Computed values

Calculations on Y4CuZn2Al [R-3m] with DFT (r2SCAN) yield a mean Bader charge (Y) of 1.47 e, a mean Bader charge (Cu) of -1.70 e, a mean Bader charge (Zn) of -1.36 e and a mean Bader charge (Al) of -1.45 e.
With r²SCAN+rVV10 with HSE06 band edges, we obtain for the hydrogen interstitial (H_i) in NbS3 [P21/c] (in the growth regime where the defect forms most readily) a formation energy with Fermi level at valence band top (charge 0) of 1.46 eV and a formation energy with Fermi level at valence band top (charge -1) of 2.24 eV.
Calculations on Sr2BaGa [P4mm] with DFT (r2SCAN) yield a formation energy of -0.22 eV/atom.
Calculations on ScHfCoSi2 [C2/m] with DFT (r2SCAN) yield a calculated band gap of 0.00 eV.
Calculations on CaY6S8 [Fm-3m] with DFT (r2SCAN) yield an absorption of a small sphere in water (400 to 700 nm) of 22 μm²/μm³ and an absorption of a small sphere in water (700 to 1350 nm) of 27 μm²/μm³.
Calculations on Ac2RhBr [R-3m] with r²SCAN+rVV10 yield a mean Bader basin volume (Ac) of 29.5 Å³, a mean Bader basin volume (Rh) of 33.4 Å³ and a mean Bader basin volume (Br) of 38.7 Å³.
Calculations on the (010) surface of Co6Ga5Al [Cmmm] (18.1 Å film) with N12 yield a density of states within about 0.2 eV of the Fermi level of 0.553 states/eV per atom.
With DFT (r2SCAN), we obtain for GaPS2Se2 [C2] (constrained to the InPS2Se2 lattice) a lowest optical phonon at the zone centre (negative if imaginary) of 57.00 cm⁻¹, a mean electronic relative permittivity of 5.371 and a long-wavelength refractive index (mean over directions) of 2.317.
Calculations on electron transport in RhSbAs [P21/c] with r²SCAN + spin-orbit coupling (remark: The undoped crystal's own electrons and holes change the coefficient by 10 μV/K or more up to 10¹⁹ per cm³ at 600 K and up to 10²⁰ at 900 K, and the second set's often at heavier doping and lower temperature too. Those values, of which some even have their sign reversed, hang on the gap, and on giving electrons and holes the same relaxation time. r2SCAN usually makes a gap too narrow. HSE06 gives these bands a gap of 0.59 eV) yield a Seebeck coefficient at 900 K (doping 1e+18 per cm³) of 31 μV/K, a Seebeck coefficient at 900 K (doping 1e+19 per cm³) of -53 μV/K, a Seebeck coefficient at 900 K (doping 1e+20 per cm³) of -277 μV/K and a Seebeck coefficient at 900 K (doping 1e+21 per cm³) of -153 μV/K.
With r²SCAN with hybrid band edges, we obtain for Y0.8Zr0.2O1.16N0.29/4H-SiC (remark: a learned potential made the glass) a hole barrier of 1.116 eV.
With r²SCAN+rVV10 shifted to the HSE06 gap, we obtain for WO(SO4)2 [P21/c] a refractive index at long wavelengths of 1.76, an electronic permittivity of 3.11, a refractive index at 589 nm of 1.79, a birefringence at long wavelengths of 0.088, a birefringence at 589 nm of 0.093 and a Abbe number of 41.
Calculations on Sr2Ni4InAs3 [P-4m2] with DFT (r2SCAN) yield a band centre from the Fermi level (filled shells, As 4s) of -11.60 eV, an electrons per atom (filled shells, As 4p) of 4.1 and a band centre from the Fermi level (filled shells, As 4p) of -3.82 eV.
With r²SCAN+rVV10 shifted to the HSE06 gap, we obtain for SrPuCl6 [R-3] an onset of direct absorption at 1 per μm of 2.93 eV, a calculated onset above band gap of 0.16 eV, an onset of direct absorption at 10 per μm of 3.93 eV, a direct absorption at 589 nm of 0.00 per μm and an efficiency of an ideal solar cell 0.5 μm thick by direct absorption of 3.6 %.
Calculations on Cs2KAg2F7 [I4/mmm] with DFT (r2SCAN) yield a reflectance (450 nm) of 0.0 %, a reflectance (550 nm) of 20 %, a reflectance (633 nm) of 45 % and a reflectance (650 nm) of 52 %.
With DFT (r2SCAN), we obtain for SrIn2O4 [Pnma] a static dielectric constant of 13.3. In experiments on it, the static permittivity is 11.2 (polycrystal, infrared reflectivity).
With DFT-PBEsol, we obtain for CaMgGa3 [I-4m2] a lowest optical phonon at the zone centre (negative if imaginary) of 88.91 cm⁻¹.
Calculations on a film of cubic LaNi2 (111) on hexagonal MoTe2 (0001) with r²SCAN+rVV10 (remark: this method failed a lab check: work of separation) yield a work of separation of 0.92 J/m².
Calculations on TlGdP2Se6 [P21] with r²SCAN+rVV10 yield an electrons per atom (filled shells, P 3p) of 3.0, an electrons per atom (filled shells, Se 4p) of 4.4 and a band centre from the valence band top (filled shells, Se 4p) of -2.54 eV.
With hybrid DFT (HSE06), we obtain for a carbon-for-antimony substitution (CSb) in Al2SbAs [I-42d] a transition level above valence band (0/-1) of 0.04 eV and a transition level below conduction band (0/-1) of 1.79 eV.
With DFT (r2SCAN), we obtain for YTiO3Br [C2/m] a r2SCAN gap without the coupling of 3.31 eV.
Calculations on C6H8Cu2I2N2 [P-1] with hybrid DFT (HSE06) yield a calculated least direct gap of 3.01 eV, a calculated band gap with spin-orbit coupling of 2.85 eV and a calculated least direct gap with spin-orbit coupling of 2.94 eV.
Calculations on HfTiIn2 [P4/mmm] with DFT (r2SCAN) yield a plasma frequency of 3.55 eV, a rms Fermi velocity of 4.17 ×10⁵ m/s, a resistivity times mean free path of 17.6 ×10⁻¹⁶ Ω m², a lowest plasma frequency of 3.24 eV, a highest plasma frequency of 3.69 eV and a resistivity times mean free path along best axis of 16.4 ×10⁻¹⁶ Ω m².
With HISS, we obtain for Ba2Fe2O5 [P4/mmm] (remark: not the ground state) a net magnetic moment of 1.11 μB/atom.
With DFT (r2SCAN), we obtain for ZnS2 [Pa-3] a mean electron effective mass of 0.58 m_e.